{"compound": "SrAgCrSe3", "space_group": "P21/m", "method": "r2SCAN", "local magnetic moment on Cr [μB]": 2.98}
{"compound": "CaAsP2", "space_group": "P-1", "method": "r2SCAN", "EFG tensor eigenvalue V_zz for Ca [×10²¹ V/m²]": 1.58, "asymmetry parameter of the electric field gradient at Ca": 0.86, "magnitude of the Ca quadrupole coupling constant [MHz]": 1.56, "highest-frequency Ca NQR line [MHz]": 0.308, "EFG tensor eigenvalue V_zz for As [×10²¹ V/m²]": -29.9, "asymmetry parameter of the electric field gradient at As": 0.56}
{"compound": "Zr3NiIrPtAl3", "space_group": "#174", "method": "r2SCAN", "shear modulus G [GPa]": 67.7, "Young's modulus of elasticity [GPa]": 178, "lateral contraction ratio ν": 0.32, "D_calc [g/cc]": 8.70, "inverse volume compressibility [GPa]": 163, "universal anisotropy index A^U": 1.6}
{"compound": "Ba3PbSe4", "space_group": "#221", "method": "HSE06", "theoretical minimum direct energy gap [eV]": 2.09}
{"compound": "Mg3V2O8", "space_group": "#64", "method": "r2SCAN", "Froehlich coupling parameter of the electron polaron": 6.08, "Frohlich coupling strength for holes": 4.50, "hole polaron binding energy [meV]": 390, "polaron-renormalised hole mass [m_e]": 13, "effective LO phonon energy ħω_LO [meV]": 81}
{"compound": "TlNbO4", "space_group": "#30", "method": "SevenNet-l3i5 (machine-learned potential)", "bulk modulus K [GPa]": 115}
{"compound": "anatase (TiO2)", "system": "+1.6% biaxial strain in the (001) plane", "method": "PET-OMat-S (machine-learned potential)", "mean atomic volume [Å³ per atom]": 12, "expt.": "unstrained TiO2 (I41/amd): volume 11.36 Å³/atom (diffraction)"}
{"compound": "PdAg6Au", "space_group": "#187", "method": "r2SCAN", "optical dielectric constant (real part, 633 nm)": -12, "imaginary part of the relative permittivity at 633 nm": 7.7}